First-principles data

La3CuSiSe7 in P63, Cu on Si's site; r²SCAN+rVV10 with HSE06 band edges (remark: further charges may be stable); zero-phonon transition energy for electron capture by the q = -2 defect: 0.88 eV; E_rel (e⁻ capture at q = -2): 0.26 eV; average phonon energy for electron capture in charge state -2: 18 meV; lower bound on the Huang–Rhys factor S for electron capture in charge state -2: 14.5; classical nonradiative multiphonon (NMP) barrier for electron capture in charge state -2: 0.36 eV; E_em (radiative e⁻ capture, initial charge -2): 0.61 eV
zincblende SiC, P replacing C (P_{C}), at the chemical potential limit most favorable to the defect; r²SCAN with HSE06 band edges (remark: further charges may be stable); formation energy with the Fermi level at midgap: 1.00 eV
BaSrZr2O6 in Cmmm, holes; r²SCAN + SOC; Seebeck coefficient S at T = 900 K and doping concentration 1e+18 cm⁻³: 855 μV K⁻¹; Seebeck coefficient S at T = 900 K and doping concentration 1e+19 cm⁻³: 657 μV K⁻¹; Seebeck coefficient S at T = 900 K and doping concentration 1e+20 cm⁻³: 459 μV K⁻¹; Seebeck coefficient S at T = 900 K and doping concentration 1e+21 cm⁻³: 265 μV K⁻¹
cubic NaCs₂AsF₆ in Fm3̄m, no. 225; r²SCAN; mean Bader effective charge Q_B of Cs: 0.92 e; mean Bader effective charge Q_B of Na: 0.91 e; mean Bader effective charge Q_B of As: 2.00 e; mean Bader effective charge Q_B of F: -0.79 e
LaSiF7 in P21/m; r²SCAN (remark: without LO-TO splitting); highest-frequency Γ mode without LO–TO splitting: 748 cm^-1
CrNi2B4 in Immm, (112) surface; r²SCAN; r2SCAN molecular adsorption energy of H₂S: -0.64 eV
TlBi2CrO6 in R3; r²SCAN+U; total magnetic moment per atom: 0.3 μB per atom
cubic WTa₁₅ in Pm3̄m, no. 221, Zr replacing Ta (Zr_{Ta}) (site 1 of 4), substituted fraction x = 1/30; r²SCAN+SOC; D(E) averaged from about 0.4 eV below to about 0.4 eV above E_F: 1.250 states/eV per atom
tetragonal W₂Sr₃N₆ in I4/mmm, no. 139; r²SCAN; ΔE_f: -1.1 eV per atom
cubic MnY₂Te₄ in Fd3̄m, no. 227; r²SCAN+rVV10; conduction-band density-of-states effective mass: 0.38 m_0; effective DOS N_c (T = 300 K): 5.8e+18 per cm³; splitting between the lowest CB and the next like-spin CB: 0.42 eV; hole eff. mass: 0.72 m_0; density of states effective mass of holes: 1.1 m_0; effective density of states in the valence band at room temperature: 2.7e+19 per cm³
rhombohedral TiPdF₆ in R3̄, no. 148; r²SCAN; average vibrational frequency of the palladium atoms: 159 cm^-1; average vibrational frequency of the titanium atoms: 357 cm^-1; average vibrational frequency of the fluorine atoms: 296 cm^-1
rhombohedral ordered TiSe₀.₅S₁.₅ in R3̄m, no. 166; r²SCAN+rVV10; mean Bader effective charge Q_B of Ti: 1.82 e; mean Bader effective charge Q_B of Se: -0.79 e; mean Bader effective charge Q_B of S: -0.95 e
orthorhombic RhFe₂Sc₃Ge₃ in Amm2, no. 38; r²SCAN; total magnetic moment per atom: 0.0 μB per atom
orthorhombic ordered Al₀.₂₅In₀.₂₅Ga₀.₅As₀.₇₅Sb₀.₂₅ in Amm2, no. 38; r²SCAN; mean Al–neighbor distance (4 nearest neighbors): 2.538 Å
orthorhombic VSm₇O₄Se₈ in Pbam, no. 55; r²SCAN; T_MF (4f moments excluded): 18 K; Curie–Weiss temperature excluding 4f moments: 18 K; width of the magnon spectrum: 9.5 meV; spin wave stiffness D: 2.0 meV Å²; exchange stiffness A: 0.00 pJ/m
orthorhombic RbFr₂F₃ in Immm, no. 71; HSE06; calculated bandgap: 6.5 eV
double perovskite MnNiLa₂O₆ in P2₁/c, no. 14; r²SCAN+U; stiffness coefficient c46: 1.4 GPa
monoclinic TiTe₂S in P2₁/m, no. 11; LDA (remark: doubtful: it includes the strain energy of another functional's geometry); formation energy referenced to the P21/m phases of TiS₃ and TiTe₃: -9.540 meV atom⁻¹
HfZrPt4Al2 in P-6m2; r²SCAN; perceptual lightness L*: 67; CIELAB a*: 6; b* (CIELAB color): -11; C*: 12
tetragonal AuK₅O₂Te in P4/mmm, no. 123; HSE06; calculated minimum vertical gap between the valence and conduction bands: 2.60 eV; calculated band-gap energy (incl. SOC): 2.27 eV; calculated lowest direct energy gap with spin–orbit effects: 2.52 eV
triclinic SnLi₂P₂O₇ in P1̄, no. 2; r²SCAN; CBM effective mass: 1.00 m_0
orthorhombic Zn₂RhLa in Pmmn, no. 59; r²SCAN; smallest zinc–zinc separation d_min: 2.54 Å; d_NN(Rh–Zn): 2.59 Å; d_NN(La–Rh): 2.86 Å
Aurivillius-phase SrBi2Ta2O9 in Cmc21; r²SCAN; average volume per atom: 14 Å³/atom; vs experiment: volume 13.64 Å³/atom (diffraction)
rhombohedral HgNa₄P₂ in R3̄m, no. 166, evaluated at temperature T = 300 K; r²SCAN+rVV10; third- to second-order force ratio F_3/F_2 in percent at classical thermal displacements: 25; percentage of the inverse lifetime of heat-carrying phonons due to four-phonon collisions: 10; percentage of κ_lat carried by phonon coherences: 7